First-principles data

compound; space group; case; observed; method; remark; result
cubic AlCrF6; #225; -; -; r²SCAN+DMFT at 600 K, paramagnetic; -; "largest instantaneous local magnetic moment along one axis from DMFT 3.01 μB; largest long-lived local moment of the paramagnet along a single axis from dynamical mean-field theory 2.93 μB"
hexagonal SiSn; #186; -1.5% (0001) biaxial strain; -; LDA; -; frequency of the lowest Γ-point optical mode (negative values denote imaginary frequencies) 37.17 1/cm
rhombohedral NaTmS2; #166; -; -; r2SCAN; -; "average Bader volume of Na 9.2 Å³; average Bader volume of Tm 14.2 Å³; average Bader volume of S 32.0 Å³"
wurtzite GaN; #186; As replacing N paired with Al replacing Ga (AsN–AlGa); -; r2SCAN; -; "lowest energy found relative to the nearest-neighbour configuration for defects 3.23 Å apart in charge state 0 -0.20 eV; lowest energy found relative to the nearest-neighbour configuration for defects 3.73 Å apart in charge state 0 -0.23 eV; lowest energy found relative to the nearest-neighbour configuration for defects 3.74 Å apart in charge state 0 -0.25 eV; lowest energy found relative to the nearest-neighbour configuration for defects 4.54 Å apart in charge state 0 -0.28 eV"
tetragonal K3MnO4; #121; -; -; HSE06; -; "ion-clamped dielectric constant 2.65; index of refraction (n) 1.63; Δn 0.013; R (below Eg) 0.057; clamped-ion polarisability 12.4 Å³ per formula unit"
monoclinic BaCuZnP2; #12; -; -; r2SCAN; elastically unstable; "single-crystal elastic constant C44 -3.4 GPa; single-crystal elastic constant C55 25.8 GPa; single-crystal elastic constant C66 31.2 GPa; single-crystal elastic constant C15 9.7 GPa; single-crystal elastic constant C25 -0.1 GPa; single-crystal elastic constant C35 -4.7 GPa"
tetragonal K3Tl2AuO2Te; #115; -; -; r²SCAN+D3(BJ)-ATM; without LO-TO splitting; highest phonon wavenumber at q = 0 (without LO–TO splitting) 573 1/cm
cubic Sr2MnTiO6; #225; absolute temperature 300 K; -; r²SCAN+U; -; "percentage ratio of third-order to harmonic forces under classical thermal sampling 14; four-phonon scattering as a percentage of all scattering of heat-carrying phonons 13; percentage of lattice thermal conductivity from wave-like tunnelling 7"
orthorhombic MgNi2P; #63; -; -; r2SCAN; -; "plasma frequency 4.44 eV; vF,rms 4.37 ×10⁵ m/s; interconnect figure of merit ρλ 12.3 ×10⁻¹⁶ Ω m²; smallest principal plasma frequency 4.10 eV; maximum plasma energy ħω_p 4.89 eV; resistivity–mean free path product along the best axis 10.2 ×10⁻¹⁶ Ω m²"
orthorhombic BaHfAg4; #65; -; -; r2SCAN; the magnetic order is undecided; magnetization M 0.10 μ_B/atom
monoclinic TaNbCo3Ru; #10; 1:1 superlattice; -; PBEsol; -; theoretical electronic band gap 0.00 eV
YPt2GaSi; P4/nmm; -; -; r2SCAN; -; DOS at the Fermi level 0.47 per eV per atom
orthorhombic Sr2FeGaO5; #36; -; -; r²SCAN+U and HSE06; -; static dielectric constant 17.4
tetragonal MgBeSi2As4; #82; -; -; r2SCAN; -; "strongest IR peak position 437 1/cm; intensity of the strongest IR band 992 km/mol; infrared intensity sum 2474 km/mol; largest ωLO among the polar modes 482 1/cm"
monoclinic MnCr2Se4; #12; absolute temperature 600 K; -; r2SCAN; -; "Λ_median of heat-carrying phonons 9.1 nm; median group velocity vg of the heat carriers 2.3 km s⁻¹; median lifetime of heat-carrying phonons 4.1 ps"
Ruddlesden-Popper Sr2TiO4; #139; Cl replacing O (ClO), 4e Wyckoff site, (x, y, z) = (0, 0, 0.16); -; r²SCAN with HSE06 band edges; further charges may be stable; "(+1/0) charge transition level above the VBM 3.52 eV; (+1/0) charge transition level below the CBM 0.00 eV"
Sr3Ga2O6; I4/mmm; Li on Sr's site, site 4e at 0 0 0.18; -; r²SCAN with HSE06 band edges; further charges may be stable; "unpaired-electron count n_unp at a net charge of 0 1; unpaired-electron count n_unp at a net charge of -1 0.00"
hexagonal CaAu2Ga; #194; -; -; r2SCAN; -; "interband contribution to ε2 at 3 eV 7.3; interband contribution to ε2 at 5 eV 5.7"
Ag2CuPS4; I-4; -; -; r²SCAN+D3(BJ); -; "mean high-frequency relative permittivity 7.411; directionally averaged long-wavelength refractive index 2.722"
Mo2GaC MAX phase; #194; -0.75% axial strain in the [11-20] direction; -; TM; doubtful: the cell isn't fully relaxed; mean atomic volume 13.0 Å3/atom
triclinic C10H18O4Pb; #2; p-type transport; -; HSE06 + spin-orbit coupling; -; "Seebeck coefficient (1e+18 cm⁻³ doping, 300 K) 650 μV K⁻¹; Seebeck coefficient (1e+19 cm⁻³ doping, 300 K) 452 μV K⁻¹; Seebeck coefficient (1e+20 cm⁻³ doping, 300 K) 252 μV K⁻¹; Seebeck coefficient (1e+21 cm⁻³ doping, 300 K) 56 μV K⁻¹"
cubic Cs2NaNbI6; #225; -; -; r²SCAN+rVV10; -; mean atomic volume 41.4 Å3/atom
monoclinic K6Li3Al3Sb2As4; #15; -; -; r²SCAN+rVV10; -; theoretical electronic band gap 1.81 eV
rhombohedral Bi2Sn3Te2S4; #166; -; -; r²SCAN + spin-orbit coupling; The undoped crystal's own electrons and holes change the coefficient by 10 μV/K or more up to 10¹⁹ per cm³ at 300 K, up to 10²⁰ at 600 K and up to 10²⁰ at 900 K, and the second set's often at heavier doping and lower temperature too. Those values hang on the gap, and on giving electrons and holes the same relaxation time. r2SCAN usually makes a gap too narrow. HSE06 gives these bands a gap of 0.12 eV; "thermopower of the undoped material at 300 K assuming DOS-proportional scattering -84 μV K⁻¹; thermopower of the undoped material at 600 K assuming DOS-proportional scattering -73 μV K⁻¹; thermopower of the undoped material at 900 K assuming DOS-proportional scattering -52 μV K⁻¹"
tetragonal Cu2MgSnSe4; #82; Sb replacing Sn (SbSn); -; r²SCAN with HSE06 band edges; -; "zero-phonon line (ZPL) for hole capture at q = 0 0.61 eV; relaxation energy for hole capture in charge state 0 0.10 eV; average vibrational quantum for hole capture by a center of charge 0 21 meV; lower limit of the Huang-Rhys parameter for hole capture at q = 0 4.8; classical hole capture barrier from the configuration coordinate diagram (initial charge 0) 0.64 eV; photoluminescence peak energy for radiative recombination of a valence-band hole with the defect in charge state 0 0.51 eV"
Sc2MgRh4In; R-3m; -; -; r2SCAN; -; DOS at the Fermi level 0.33 per eV per atom
BaSe3; P-421m; +2.4% uniaxial strain along [100]; unstrained BaSe3 (P-421m): thermal conductivity 1.07 W/(m K) (polycrystal, 295 K, total thermal conductivity of a semiconductor); PBEsol; -; "frequency of the lowest Γ-point optical mode (negative values denote imaginary frequencies) 56.76 1/cm; average κL at 300 K 1.035 W/(m K); κ_lat ⊥ c at 300 K 1.028 W/(m K); phonon thermal conductivity along the c-axis at 300 K 1.048 W/(m K); direction-averaged lattice contribution to the thermal conductivity at 300 K with every element isotopically pure 1.041 W/(m K)"
rhombohedral Tb7CoI12; #148; -; -; r²SCAN+rVV10; may be too low, without LO-TO splitting; max. phonon frequency 260 1/cm
hexagonal Ti2CrB6; #191; -; -; r²SCAN + spin-orbit coupling; -; spin-only magnetisation 0.32 T
triclinic Rb2KPaI8; #2; -; -; r²SCAN+rVV10; -; "Rb 4p orbital occupancy per atom 6.0; centre of gravity of the occupied Rb 4p states with respect to the top of the valence band -9.91 eV; K 3p orbital occupancy per atom 6.0; centre of gravity of the occupied K 3p states with respect to the top of the valence band -13.11 eV; Pa 6d orbital occupancy per atom 2.8; Pa 5f orbital occupancy per atom 1.7"
Ni2Cu5Al; P4/mmm; spin-orbit: if heavy; -; phonons alone in r²SCAN, at 300 K; -; "phonon-limited electrical resistivity at 300 K 3.22 μΩ·cm; electronic mean free path ℓ at T = 300 K from r²SCAN, with any spin–orbit coupling correction included 29.9 nm"
monoclinic RbAgCuCl5; #15; -; -; r²SCAN+U+rVV10; -; "energy above the ground-state hull 87 meV per atom; D_calc 3.48 g cm⁻³"